Simulation summary

Crystal  Space group  Case  measured  Method  Average volume per atom [A^3/atom]
CuNiP  F-43m  -  -  DFT (PBEsol)  12
Cs4Ta2S11  Pca21  -  -  r2SCAN+rVV10  30
rock-salt PbSe  Fm-3m  +1.2% biaxial strain in the (110) plane  unstrained PbSe (Fm-3m): volume 28.71 Å³/atom (diffraction)  HSE12  30
MnPd2Zn  P4/mmm  -  -  r2SCAN meta-GGA  14
Ru3Ge  Pm-3m  -  -  SevenNet-l3i5 (machine-learned potential)  14
manganese metasilicate (MnSiO3)  C2/c  -  MnSiO3 (P-1): volume 11.60 Å³/atom (diffraction)  r2SCAN+U  12
Mg2PbSnS4  P2/m  -  -  r2SCAN meta-GGA  22
C11H14N4O9  P21  -  -  r2SCAN+rVV10  9
cubic strontium titanate  -  -  volume 11.91 Å³/atom (diffraction)  r2SCAN meta-GGA  12
MgCuZn2Se4  I-42m  +2% axial strain in the [100] direction  -  PET-OMat-S (machine-learned potential)  24
Ta4ZnAlN2  P-6m2  -  -  HSEsol  13
Pt3Au2  R-3m  -  -  r2SCAN meta-GGA  16
Y3LuS4Te2  P1  ordered Cm structure  -  DFT (PBEsol)  29
NaTi3C2O2  R-3m  -  -  r2SCAN meta-GGA  10
alpha-tin  -  -  volume 34.19 Å³/atom (diffraction)  DFT (PBEsol)  35
TaCrSi4  C2/m  -  -  r2SCAN meta-GGA  13
Ta5Se8  Pmma  -  -  r2SCAN+rVV10  21
RhIrCuSn  F-43m  -  -  r2SCAN meta-GGA  15
Ca2Ag  I4/mcm  -  -  r2SCAN meta-GGA  31
Hf2Ti3Ir  P63/mmc  -  -  r2SCAN meta-GGA  18
HfCo2Si2  I4/mmm  -  -  r2SCAN meta-GGA  13
Ti8Si  P-3m1  -  -  r2SCAN meta-GGA  16
PrZn3MnN4  P2/m  -  -  r2SCAN meta-GGA  12
Ba4ZnAg2Al  C2  -  -  DFT (PBEsol)  34
Ni2FeV3(PO4)6  P1  -  -  r2SCAN+U  12
KCoO2  I-42d  -  KCoO2 (P4/nmm): volume 14.36 Å³/atom (diffraction)  r2SCAN+U  15
Ni3Se4O2  R3  -  -  DFT-LDA  16
SrMoW5S8  P1  -  -  PET-MAD-S 1.6 (machine-learned potential)  19
Cs2Zn2F7  Cmmm  -  -  r2SCAN meta-GGA  18
AgBiP2S6  P-1  -  volume 21.67 Å³/atom (293 K, diffraction)  DFT-LDA  21
TlBiO2  P4mm  -  -  rev-vdW-DF2  20
Rb5AgO2Te  P4/mmm  -  -  r2SCAN-L  34